We ran r2SCAN+U on Sr₃Ti₂O₆ (space group Immm) and found that its energy above hull (E_hull) is 64 meV atom⁻¹, its Fermi-level density of states is 0.12 per eV per atom, its bare electronic specific heat coefficient γ is 3.1 mJ/(mol K²) and its ρ is 4.86 g/cm^3.

We ran DFT-r2SCAN on Mg8ZnGa2 (space group Immm) and found that its energy above hull (E_hull) is 46 meV atom⁻¹, its crystal binding energy relative to isolated atoms is 1.96 eV per atom, its Fermi-level density of states is 0.31 per eV per atom, its bare electronic specific heat coefficient γ is 7.9 mJ/(mol K²) and its ρ is 2.99 g/cm^3.

We ran DFT-r2SCAN on CoPdSe₄ (space group P2₁/c) and found that its energy above hull (E_hull) is 45 meV atom⁻¹, its crystal binding energy relative to isolated atoms is 3.44 eV per atom, its Fermi-level density of states is 0.46 per eV per atom, its bare electronic specific heat coefficient γ is 6.48 mJ/(mol K²) and its ρ is 7.09 g/cm^3.

We ran DFT-r2SCAN on Ni5CuGa2 (space group Pbam) and found that its energy above hull (E_hull) is 13 meV atom⁻¹, its crystal binding energy relative to isolated atoms is 4.36 eV per atom, its Fermi-level density of states is 0.65 per eV per atom, its bare electronic specific heat coefficient γ is 12.24 mJ/(mol K²) and its ρ is 9.20 g/cm^3.

We ran DFT-r2SCAN on YIr₂Si (space group I4₁/amd) and found that its energy above hull (E_hull) is 0.0 meV atom⁻¹, its crystal binding energy relative to isolated atoms is 6.87 eV per atom, its Fermi-level density of states is 0.33 per eV per atom, its bare electronic specific heat coefficient γ is 3.12 mJ/(mol K²), its ρ is 11.69 g/cm^3 and its ΔE_f with SOC is -1.096 eV per atom.

We ran r2SCAN+U+rVV10 on AgVI₄ (space group C2/m) and found that its energy above hull (E_hull) is 12 meV atom⁻¹, its Fermi-level density of states is 0.56 per eV per atom, its bare electronic specific heat coefficient γ is 7.98 mJ/(mol K²), its ρ is 5.63 g/cm^3 and its ΔE_f with SOC is -0.456 eV per atom.

When Sr₃Pt₂Si₄ (space group C2/m) is calculated with DFT-r2SCAN, the energy above hull (E_hull) is 23 meV atom⁻¹, the crystal binding energy relative to isolated atoms is 4.82 eV per atom, the Fermi-level density of states is 0.26 per eV per atom, the bare electronic specific heat coefficient γ is 5.40 mJ/(mol K²), the ρ is 6.07 g/cm^3 and the ΔE_f with SOC is -0.876 eV per atom.

When Ba₁₃Y₆F₄₃ (space group R3) is calculated with DFT-r2SCAN, the energy above hull (E_hull) is 31 meV atom⁻¹, the crystal binding energy relative to isolated atoms is 5.71 eV per atom, the Fermi-level density of states is 0.20 per eV per atom, the bare electronic specific heat coefficient γ is 29.1 mJ/(mol K²) and the ρ is 5.13 g/cm^3.

When Mg₁₇AgAl₁₁ (space group Cm) is calculated with DFT-r2SCAN, the energy above hull (E_hull) is 1 meV atom⁻¹, the crystal binding energy relative to isolated atoms is 2.50 eV per atom, the Fermi-level density of states is 0.32 per eV per atom, the bare electronic specific heat coefficient γ is 22.0 mJ/(mol K²) and the ρ is 2.39 g/cm^3.

We ran DFT-r2SCAN on La₃Mg₂Co (space group Cmmm) and found that its energy above hull (E_hull) is 95 meV atom⁻¹, its crystal binding energy relative to isolated atoms is 3.34 eV per atom, its Fermi-level density of states is 0.92 per eV per atom, its bare electronic specific heat coefficient γ is 12.96 mJ/(mol K²) and its ρ is 5.00 g/cm^3.

We ran r2SCAN+rVV10 on CuNiMnTe₃ (space group P2₁/m) and found that its energy above hull (E_hull) is 71 meV atom⁻¹, its crystal binding energy relative to isolated atoms is 3.58 eV per atom, its Fermi-level density of states is 0.44 per eV per atom, its bare electronic specific heat coefficient γ is 6.18 mJ/(mol K²), its ρ is 6.73 g/cm^3 and its ΔE_f with SOC is -0.236 eV per atom.

When YMn₆GaGe₅ (space group P6̄m2) is calculated with DFT-r2SCAN, the energy above hull (E_hull) is 42 meV atom⁻¹, the crystal binding energy relative to isolated atoms is 3.81 eV per atom, the Fermi-level density of states is 0.55 per eV per atom, the bare electronic specific heat coefficient γ is 16.8 mJ/(mol K²) and the ρ is 7.10 g/cm^3.

When NbCo₅Al₄ (space group P4/mmm) is calculated with DFT-r2SCAN, the energy above hull (E_hull) is 61 meV atom⁻¹, the crystal binding energy relative to isolated atoms is 4.89 eV per atom, the Fermi-level density of states is 0.34 per eV per atom, the bare electronic specific heat coefficient γ is 8.0 mJ/(mol K²) and the ρ is 6.85 g/cm^3.

When MnPt6Al (space group P4/mmm) is calculated with DFT-r2SCAN, the energy above hull (E_hull) is 14 meV atom⁻¹, the crystal binding energy relative to isolated atoms is 5.72 eV per atom, the Fermi-level density of states is 0.78 per eV per atom, the bare electronic specific heat coefficient γ is 14.72 mJ/(mol K²), the ρ is 17.52 g/cm^3 and the ΔE_f with SOC is -0.586 eV per atom.

When AgBi₂S₄ (space group Fd3̄m) is calculated with r2SCAN+rVV10, the energy above hull (E_hull) is 101 meV atom⁻¹, the crystal binding energy relative to isolated atoms is 3.19 eV per atom, the Fermi-level density of states is 0.49 per eV per atom, the bare electronic specific heat coefficient γ is 8.05 mJ/(mol K²), the ρ is 6.09 g/cm^3 and the ΔE_f with SOC is -0.162 eV per atom.

When Co₂Te₅ (space group C2/c) is calculated with DFT-r2SCAN, the energy above hull (E_hull) is 53 meV atom⁻¹, the crystal binding energy relative to isolated atoms is 3.06 eV per atom, the Fermi-level density of states is 0.36 per eV per atom, the bare electronic specific heat coefficient γ is 5.88 mJ/(mol K²), the ρ is 7.70 g/cm^3 and the ΔE_f with SOC is -0.087 eV per atom.

We ran DFT-r2SCAN on Y₆Si₂AsSe₃ (space group C2/m) and found that its energy above hull (E_hull) is 4 meV atom⁻¹, its crystal binding energy relative to isolated atoms is 5.40 eV per atom, its Fermi-level density of states is 0.18 per eV per atom, its bare electronic specific heat coefficient γ is 5.0 mJ/(mol K²) and its ρ is 5.04 g/cm^3.

We ran DFT-r2SCAN on NiRhP6 (space group C2/m) and found that its energy above hull (E_hull) is 27 meV atom⁻¹, its crystal binding energy relative to isolated atoms is 4.27 eV per atom, its Fermi-level density of states is 0.39 per eV per atom, its bare electronic specific heat coefficient γ is 7.44 mJ/(mol K²) and its ρ is 4.64 g/cm^3.

When Sr₂MnPt₃Sb₄ (space group P4̄m2) is calculated with DFT-r2SCAN, the energy above hull (E_hull) is 57 meV atom⁻¹, the crystal binding energy relative to isolated atoms is 4.22 eV per atom, the Fermi-level density of states is 0.31 per eV per atom, the bare electronic specific heat coefficient γ is 7.3 mJ/(mol K²), the ρ is 9.15 g/cm^3 and the ΔE_f with SOC is -0.792 eV per atom.

We ran DFT-r2SCAN on Ti₂V₅Mo₄ (space group C2/m) and found that its energy above hull (E_hull) is 45 meV atom⁻¹, its crystal binding energy relative to isolated atoms is 5.08 eV per atom, its Fermi-level density of states is 1.16 per eV per atom, its bare electronic specific heat coefficient γ is 30.1 mJ/(mol K²) and its ρ is 7.58 g/cm^3.

We ran DFT-r2SCAN on MnFeRu₄Ga₂ (space group P4/mmm) and found that its energy above hull (E_hull) is 1 meV atom⁻¹, its crystal binding energy relative to isolated atoms is 5.13 eV per atom, its Fermi-level density of states is 0.54 per eV per atom, its bare electronic specific heat coefficient γ is 10.24 mJ/(mol K²) and its ρ is 10.29 g/cm^3.

We ran DFT-r2SCAN on SrZnAl₃ (space group I4̄m2) and found that its energy above hull (E_hull) is 45 meV atom⁻¹, its crystal binding energy relative to isolated atoms is 3.08 eV per atom, its Fermi-level density of states is 0.23 per eV per atom, its bare electronic specific heat coefficient γ is 2.70 mJ/(mol K²) and its ρ is 3.62 g/cm^3.

When SrAuSb (space group P-6m2) is calculated with r2SCAN+rVV10, the energy above hull (E_hull) is 41 meV atom⁻¹, the crystal binding energy relative to isolated atoms is 3.81 eV per atom, the Fermi-level density of states is 0.23 per eV per atom, the bare electronic specific heat coefficient γ is 1.62 mJ/(mol K²), the ρ is 7.99 g/cm^3 and the ΔE_f with SOC is -0.968 eV per atom.

When Li₃MnZr₂Se₆ (space group C2/m) is calculated with DFT-r2SCAN, the energy above hull (E_hull) is 25 meV atom⁻¹, the crystal binding energy relative to isolated atoms is 4.30 eV per atom, the Fermi-level density of states is 0.26 per eV per atom, the bare electronic specific heat coefficient γ is 7.3 mJ/(mol K²) and the ρ is 4.95 g/cm^3.

When Ho₃Pt₄ (space group R3̄) is calculated with DFT-r2SCAN (remark: 4f levels left out), the energy above hull (E_hull) is 0.0 meV atom⁻¹, the Fermi-level density of states is 0.33 per eV per atom, the bare electronic specific heat coefficient γ is 5.39 mJ/(mol K²), the ρ is 15.13 g/cm^3 and the ΔE_f with SOC is -1.340 eV per atom.

We ran DFT-r2SCAN on Ca₂Pd₄Ga₃Al (space group P4̄m2) and found that its energy above hull (E_hull) is 25 meV atom⁻¹, its crystal binding energy relative to isolated atoms is 4.05 eV per atom, its Fermi-level density of states is 0.49 per eV per atom, its bare electronic specific heat coefficient γ is 11.7 mJ/(mol K²) and its ρ is 6.62 g/cm^3.

We ran r2SCAN+rVV10 on ordered KSb₀.₅As₀.₅ (space group Amm2) and found that its energy above hull (E_hull) is 51 meV atom⁻¹, its crystal binding energy relative to isolated atoms is 2.45 eV per atom, its Fermi-level density of states is 0.25 per eV per atom, its bare electronic specific heat coefficient γ is 1.16 mJ/(mol K²), its ρ is 3.37 g/cm^3 and its ΔE_f with SOC is -0.530 eV per atom.

When ScMg₆Ag (space group P4/mmm) is calculated with DFT-r2SCAN, the energy above hull (E_hull) is 39 meV atom⁻¹, the crystal binding energy relative to isolated atoms is 2.19 eV per atom, the Fermi-level density of states is 0.41 per eV per atom, the bare electronic specific heat coefficient γ is 7.68 mJ/(mol K²) and the ρ is 2.92 g/cm^3.

When Sr2Ag3Al4Si (space group P-4m2) is calculated with DFT-r2SCAN, the energy above hull (E_hull) is 88 meV atom⁻¹, the crystal binding energy relative to isolated atoms is 3.38 eV per atom, the Fermi-level density of states is 0.42 per eV per atom, the bare electronic specific heat coefficient γ is 9.9 mJ/(mol K²) and the ρ is 4.91 g/cm^3.

When Zr₃Cu₄Si₂ (space group P6̄2m) is calculated with DFT-r2SCAN, the energy above hull (E_hull) is 0.0 meV atom⁻¹, the crystal binding energy relative to isolated atoms is 5.23 eV per atom, the Fermi-level density of states is 0.37 per eV per atom, the bare electronic specific heat coefficient γ is 7.92 mJ/(mol K²) and the ρ is 7.00 g/cm^3.

We ran DFT-r2SCAN on L12 LaPb₃ (space group Pm3̄m) and found that its energy above hull (E_hull) is 0.0 meV atom⁻¹, its crystal binding energy relative to isolated atoms is 3.65 eV per atom, its Fermi-level density of states is 0.74 per eV per atom, its bare electronic specific heat coefficient γ is 6.96 mJ/(mol K²), its ρ is 10.43 g/cm^3 and its ΔE_f with SOC is -0.587 eV per atom. When it is measured, the formation enthalpy is -229 kJ/mol (at 300 K, by direct isoperibol calorimetry).

When Y2Zn3Si (space group Pmm2) is calculated with DFT-r2SCAN, the energy above hull (E_hull) is 28 meV atom⁻¹, the crystal binding energy relative to isolated atoms is 3.45 eV per atom, the Fermi-level density of states is 0.53 per eV per atom, the bare electronic specific heat coefficient γ is 7.50 mJ/(mol K²) and the ρ is 5.57 g/cm^3.